Table 5. Electron affinity of some elements
Element	EA (kJ/mol)
Cu	119
Zn	unbound
Ga	29
Ge	119